C12H16AuS8 (P1, Z = 1, 293 K, diffraction) | measured | unit cell volume 465.6 Å³
RbDyS2 (R-3m, hexagonal axes, 12 atoms per cell, 293 K, diffraction) | measured | unit cell volume 326.7 Å³
NaYbS2 (R-3m, hexagonal axes, 12 atoms per cell, diffraction) | measured | unit cell volume 260.1 Å³
C8H10CuN8O6 (P-1, Z = 1, 193 K, diffraction) | measured | unit cell volume 333.7 Å³
H4C3N4 (P-1, Z = 2, 295 K, diffraction) | measured | unit cell volume 216.7 Å³
Bi2O3 (P21/c, 20 atoms per cell, diffraction) | measured | unit cell volume 326.9 Å³
VZn2IO7 (Pc, 22 atoms per cell, 293 K, diffraction) | measured | unit cell volume 285.8 Å³
NdBMoO6 (P21/c, 36 atoms per cell, 292 K, diffraction) | measured | unit cell volume 444.8 Å³